When positive charge carriers (holes) in tetragonal AgInGeTe$_{4}$ [I-4] is calculated with r2SCAN+SOC (remark: The undoped crystal's own electrons and holes change the coefficient by 10 μV/K or more up to 10¹⁸ per cm³ at 900 K, and the second set's often at heavier doping and lower temperature too. Those values hang on the gap, and on giving electrons and holes the same relaxation time. r2SCAN usually makes a gap too narrow. HSE06 gives these bands a gap of 1.10 eV), the thermoelectric power at 300 K and a carrier density of 1e+18 cm⁻³ is 431 μV/K, the thermoelectric power at 300 K and a carrier density of 1e+19 cm⁻³ is 250 μV/K, the thermoelectric power at 300 K and a carrier density of 1e+20 cm⁻³ is 107 μV/K and the thermoelectric power at 300 K and a carrier density of 1e+21 cm⁻³ is 38 μV/K.
We ran HSE06 on orthorhombic FeGeOS [P2$_{1}$2$_{1}$2$_{1}$] and found that its calculated energy band gap is 0.0 eV.
When tetragonal Sc$_{5}$P$_{4}$S [I4/m] is calculated with r2SCAN, the crystallographic density D$_{x}$ is 3.40 g cm⁻³, the E$_{compound}$ − E$_{competing}$ phases is -1 meV per atom, the atomization energy per atom is 5.49 eV per atom and the electronic density of states at the Fermi level N(E$_{F}$) is 0.19 per eV per atom.
We ran r2SCAN on HfSi on top of Si (111), with Bi segregation and found that its energy per unit interface area is 1.26 J m-2.
When the (001) monoclinic AsSe$_{2}$ surface [C2] (terminated by Se over Se and As, from the bulk band edges) is calculated with r2SCAN+rVV10, the surface electron affinity (EA) is 4.0 eV.
When ZrSe2 (P-3m1) is measured, the smallest direct gap is 1.61 eV. We ran r2SCAN+rVV10 on hexagonal zirconium diselenide (ZrSe$_{2}$) [P-6m2] and found that its calculated smallest direct band-gap energy E$_{g}$,dir is 1.16 eV.
We ran r2SCAN+rVV10 shifted to the HSE06 gap on monoclinic AgTeO$_{4}$ [P2/m] and found that its RI (long-wavelength limit) is 2.40, its ε$_{inf}$ is 5.74, its long-wavelength birefringence is 0.680, its birefringence (λ = 589 nm) is 0.816 and its absorption threshold for vertical transitions at α = 1 μm⁻¹ is 1.92 eV.
When monoclinic Sr$_{6}$Sn$_{2}$O [P2$_{1}$/c] is calculated with r2SCAN, the electron count per formula unit in the interstitial region is 0.91.
When monoclinic sodium yttrium carbonate (NaY(CO$_{3}$)$_{2}$) [C2/c] is calculated with r2SCAN, the NN C–O separation is 1.27 angstrom, the NN Y–O separation is 2.24 angstrom and the NN Na–O separation is 2.43 angstrom.
We ran r2SCAN+rVV10 on non-crystalline SiB$_{0.515}$ (density 2.258 g/cm³) (remark: a learned potential made the glass; this method failed its lab check; its conductivities tend to be low) and found that its Allen–Feldman thermal conductivity κ$_{AF}$ at T = 100 K is 0.405 W/m-K, its Allen–Feldman thermal conductivity κ$_{AF}$ at T = 150 K is 0.546 W/m-K, its Allen–Feldman thermal conductivity κ$_{AF}$ at T = 200 K is 0.628 W/m-K, its Allen–Feldman thermal conductivity κ$_{AF}$ at T = 250 K is 0.678 W/m-K, its Allen–Feldman thermal conductivity κ$_{AF}$ at T = 400 K is 0.743 W/m-K and its Allen–Feldman thermal conductivity κ$_{AF}$ at T = 500 K is 0.761 W/m-K.
When hexagonal Hf$_{6}$CoP$_{2}$ [P-62m] is calculated with r2SCAN, the L* is 77, the colour parameter a* is 4, the colour coordinate b* is 2 and the C* (CIELAB color) is 4.
When an As-on-F antisite in tetragonal BaZnAsF [P4/nmm] is calculated with HSE06, the donor level (+1/0) above E$_{v}$ is 0.39 eV and the donor level (+1/0) below E$_{c}$ is 0.61 eV.
We ran r2SCAN on Ta4CuGa [I422] and found that its Fermi-level DOS including spin-orbit effects is 0.55 per eV per atom.
We ran HSE06 on the (001) monoclinic Y$_{3}$Cu$_{2}$Zn$_{4}$ surface [C2/m] (15.1 Å slab) and found that its calculated energy band gap is 0.0 eV.
When orthorhombic Tl$_{2}$GeO$_{3}$ [Cmc2$_{1}$] (evaluated at temperature T = 300 K) is calculated with r2SCAN+rVV10, the phonon frequency below which 50% of the heat is carried is 26 cm-1 and the phonon frequency below which 90% of the heat is carried is 261 cm-1.
We ran r2SCAN on CaLaIrGe2 [C2/m] and found that its reflectivity at 450 nm is 44 %, its reflectivity at 550 nm is 41 %, its reflectivity at 633 nm is 44 % and its reflectivity at 650 nm is 45 %.
When ScNiAl3 [Pnma] is calculated with r2SCAN, the EFG V$_{zz}$ (Sc) is 2.16 ×10²¹ V/m², the η$_{Q}$(Sc) is 0.46, the absolute value of eQV_zz/h at the scandium nucleus is 11.5 MHz, the highest nuclear quadrupole resonance frequency of scandium is 2.41 MHz, the EFG V$_{zz}$ (Ni) is 2.25 ×10²¹ V/m² and the η$_{Q}$(Ni) is 0.22.
We ran r2SCAN+rVV10 with HSE06 band edges on an AgSbF$_{6}$ (100) (Ia-3)/FeSi (100) (P2$_{1}$3) stack and found that its E$_{v}$(film) - E$_{v}$(substrate) is -2.50 eV and its E$_{c}$(film) - E$_{c}$(substrate) is -0.62 eV.
We ran r2SCAN+U on tetragonal Cu$_{2}$BeO$_{2}$ [I4/mmm] and found that its crystallographic density D$_{x}$ is 4.31 g cm⁻³ and its E$_{compound}$ − E$_{competing}$ phases is 96 meV per atom.
When DyPo [Fm-3m] is calculated with r2SCAN+rVV10, the L* is 54, the colour parameter a* is 23, the colour coordinate b* is 4 and the C* (CIELAB color) is 24.
When monoclinic TlHfSe$_{2}$F [P2$_{1}$/m] is calculated with r2SCAN+rVV10, the energy above the convex hull is 46 meV per atom, the atomization energy per atom is 4.90 eV per atom, the crystallographic density D$_{x}$ is 7.62 g cm⁻³ and the DFT+SOC formation energy is -1.796 eV per atom.
When orthorhombic LaPtZn [Pnma] is calculated with r2SCAN, the Im ε$_{inter}$ at ħω = 3 eV is 11 and the Im ε$_{inter}$ at ħω = 5 eV is 7.5.
We ran r2SCAN on hexagonal Zr$_{3}$Pd$_{3}$Zn$_{2}$ [P6$_{3}$/mcm] and found that its ρλ along the worst axis is 18.4 ×10⁻¹⁶ Ω m².
We ran BLYP on the (100) tetragonal Ta$_{2}$Ni$_{3}$ surface [P4/nmm] (9.4 Å slab) and found that its average DOS within approximately ±0.2 eV of the Fermi level is 0.889 states/eV per atom.